Q: What does DFT (PBEsol) give for the (100) surface of ordered Cd0.8Hg0.2Te (space group I-4m2) (4.6 Å film)?
A: The surface energy per unit area is 0.2 J m⁻².

Q: What does SCAN0 give for Ga2AlNP2 (space group I-4m2) (-1.2% biaxial strain in the (001) plane)?
A: The calculated band-gap energy is 2.3 eV.

Q: What does r2SCAN meta-GGA give for LaPS (space group Pnma)?
A: The volume-normalized absorption cross section of a small nanosphere in water (400–700 nm) is 6.6 μm²/μm³ and the volume-normalized absorption cross section of a small nanosphere in water (700–1350 nm) is 3.2 μm²/μm³.

Task: estimate the r2SCAN meta-GGA result for the indium 3d core state in fluorite-type AuIn2 (reference: indium, in space group 139).
Answer: Fermi-referenced EB 444.15 eV, chemical shift of the core level 0.25 eV, core-level binding energy shift due to initial-state effects 0.07 eV and core-hole screening contribution to the binding energy shift 0.17 eV

Q: What does r2SCAN meta-GGA give for HfTi2Ga (space group P4/mmm)?
A: The ρλ product along the least favorable axis is 20.5 ×10⁻¹⁶ Ω m².

Q: What does r2SCAN+rVV10 give for (H3O)VF6 (space group P-1)?
A: The F 2p orbital occupancy per atom is 5.4 and the centroid of the occupied F 2p PDOS (E_VBM = 0) is -1.58 eV.

Q: What does r2SCAN meta-GGA give for the (221) surface of Mn2CoZn (space group P42/mnm)?
A: The surface energy per unit area is 1.8 J m⁻².

Q: What does r2SCAN meta-GGA give for Ti2CSb (space group P63/mmc)?
A: The density is 6.38 g/cc, the ΔE vs. competing phases is 8 meV atom⁻¹, the atomisation energy per atom is 5.65 eV atom⁻¹ and the density of states at the Fermi energy is 0.64 per eV per atom.

Task: estimate the r2SCAN meta-GGA result for Y6C3SeS2 (space group C2/m).
Answer: 46 component of the elastic stiffness tensor in Voigt notation -4.1 GPa

Q: What does r2SCAN+rVV10 give for amorphous (SiO2)0.51(CaO)0.49 (remark: a learned potential made the glass)?
A: The average Born effective charge of Ca is 2.35 e, the average Born effective charge of O is -1.79 e and the average Born effective charge of Si is 3.03 e.

Task: estimate the DFT (PBEsol) result for TiMoSi4C6 (space group Pmm2) (remark: without LO-TO splitting).
Answer: ω_max(Γ) 859 cm^-1

Task: estimate the r2SCAN meta-GGA result for Ag2AlF5 (space group Cmcm).
Answer: calculated direct band gap 2.18 eV

Q: What does HSE06 hybrid DFT give for interstitial copper in CuAlBr4 (space group P-42c)?
A: The transition level (1+/1-) above Ev is 2.82 eV and the transition level (1+/1-) below Ec is 1.16 eV.

Q: What does r2SCAN+U give for SrZnNi(PO4)2 (space group P-1)?
A: The phonon free energy at 50 K is 84 meV atom⁻¹, the phonon free energy at 100 K is 83 meV atom⁻¹, the phonon free energy at 200 K is 74 meV atom⁻¹, the phonon free energy at 298 K is 59 meV atom⁻¹, the phonon free energy at 600 K is -21 meV atom⁻¹ and the phonon free energy at 1000 K is -178 meV atom⁻¹.

Q: What does EV93 give for ordered In0.4Al0.6P (space group I-4m2)?
A: The electron effective mass m* is 0.39 mₑ.

Q: What does r2SCAN meta-GGA give for KCaF3 (space group Pnma)?
A: The K-site Vzz is -1.20 ×10²¹ V/m², the ηQ(K) is 0.15, the K quadrupolar coupling magnitude is 1.75 MHz, the highest-frequency K NQR line is 0.876 MHz, the Ca-site Vzz is 0.40 ×10²¹ V/m² and the ηQ(Ca) is 0.58.

Q: What does r2SCAN meta-GGA give for Sr13Si14O (space group C2/m)?
A: The average Bader charge of Sr is 1.33 e, the average Bader charge of Si is -1.12 e and the average Bader charge of O is -1.54 e.

Q: What does DFT (PBEsol) give for ZnAs2 (space group P-3m1)?
A: The V/N is 18 Å3/atom.
Experimentally, ZnAs2 (P21/c) has a volume of 23.29 Å³/atom (diffraction).

Task: estimate the r2SCAN meta-GGA result for AgGa3Cr8Se16 (space group P-4m2).
Answer: density of electronic states at εF 0.23 per eV per atom

Q: What does r2SCAN meta-GGA give for BaAgCuSeS (space group C2/m)?
A: The V/N is 23 Å3/atom.

Q: What does r2SCAN+rVV10 give for C8H12Cl3N5Os (space group C2/c)?
A: The Os 5d orbital occupancy per atom is 5.6, the centroid of the occupied Os 5d PDOS (E_VBM = 0) is -4.02 eV, the C 2p orbital occupancy per atom is 2.8, the centroid of the occupied C 2p PDOS (E_VBM = 0) is -4.76 eV, the N 2p orbital occupancy per atom is 3.4 and the centroid of the occupied N 2p PDOS (E_VBM = 0) is -5.46 eV.

Task: estimate the r2SCAN+rVV10 with independent particles and HSE06's gap result for Co3(C2O4)(SeO3)2 (space group C2/m) (gap: HSE06, wavelength: 193, thickness: 500).
Answer: polarization-dependent absorption edge shift 0.06 eV, optical absorption coefficient α at 193 nm 42.63 per μm, theoretical maximum solar cell efficiency for a film 500 nm thick 1.8 %, high-frequency dielectric constant ε∞ in the independent-particle approximation 3.63 and Abbe value 22.8

Q: What does r2SCAN+U give for Cd2Mn(PO4)2 (space group P-1)?
A: The effective electron mass at 8° to the [101] direction is 0.40 mₑ, the effective electron mass at 10° to the [11−1] direction is 0.44 mₑ and the effective electron mass at 13° to the [1−10] direction is 0.48 mₑ.

Task: estimate the DFT (PBEsol) result for MgTaN2 (space group I41/amd).
Answer: formation energy per atom -1.2 eV atom⁻¹